Reported measurements

AlH12N3O15 (C2/c, Z = 4, diffraction) | experimental | unit cell volume 1194 Å³
NiH12SO9 (R3, hexagonal axes, Z = 3, diffraction) | experimental | unit cell volume 606.8 Å³
PdAl (CsCl type (B2), high-temperature form, Pm-3m, 2 atoms per cell, X-ray diffraction) | experimental | unit cell volume 28.26 Å³
HgS (cinnabar, P3121, Z = 3) | experimental | unit cell volume 140.9 Å³
Cu2Sb (P4/nmm, 6 atoms per cell, diffraction) | experimental | unit cell volume 97.07 Å³
KSbP2Se6 (P21, 20 atoms per cell, diffraction) | experimental | unit cell volume 550.3 Å³
HoNiSb (MgAgAs type (half-Heusler), F-43m, Z = 4) | experimental | unit cell volume 245.5 Å³
Ba3In2O6 (I4/mmm, Z = 2, diffraction) | experimental | unit cell volume 381.2 Å³
Sb3Rh (Im-3, 32 atoms per cell, diffraction) | experimental | unit cell volume 786.9 Å³
Rh3Se8 (R-3, hexagonal axes, Z = 3, diffraction) | experimental | unit cell volume 636.5 Å³
C5HIOS (P21/c, Z = 4, 93 K, diffraction) | experimental | unit cell volume 589.4 Å³
DyAs (NaCl type, Fm-3m, 8 atoms per cell) | experimental | unit cell volume 194.5 Å³
C6H13O5NCl2 (P21, 54 atoms per cell, 293 K, diffraction) | experimental | unit cell volume 519.9 Å³
SrFePO4F2 (P21/c, 36 atoms per cell, diffraction) | experimental | unit cell volume 436.1 Å³
DyMn12 (I4/mmm, 26 atoms per cell, diffraction) | experimental | unit cell volume 357.8 Å³
NaCrSe2 (R-3m, hexagonal axes, Z = 3, 4 K, diffraction) | experimental | unit cell volume 244.1 Å³
BaPtAs2 (Cmcm, 16 atoms per cell, X-ray diffraction) | experimental | unit cell volume 367.6 Å³
RbLiSO4 (P21/c, Z = 4, diffraction) | experimental | unit cell volume 421.8 Å³
Bi2Rb (C15, Fd-3m, Z = 8) | experimental | unit cell volume 887.2 Å³
Ba5Gd8Zn4O21 (I4/m, Z = 2, diffraction) | experimental | unit cell volume 1118 Å³
ScPO4 (xenotime (zircon-type) tetragonal, I41/amd, Z = 4, 300 K, powder XRD) | experimental | unit cell volume 250 Å³
TiAsRh (Pnma, Z = 4, diffraction) | experimental | unit cell volume 178.6 Å³
ZnK(PO3)3 (R3, hexagonal axes, 42 atoms per cell) | experimental | unit cell volume 621.5 Å³
Cs4Zn3F10 (Cmce, 68 atoms per cell, 293 K, diffraction) | experimental | unit cell volume 1248 Å³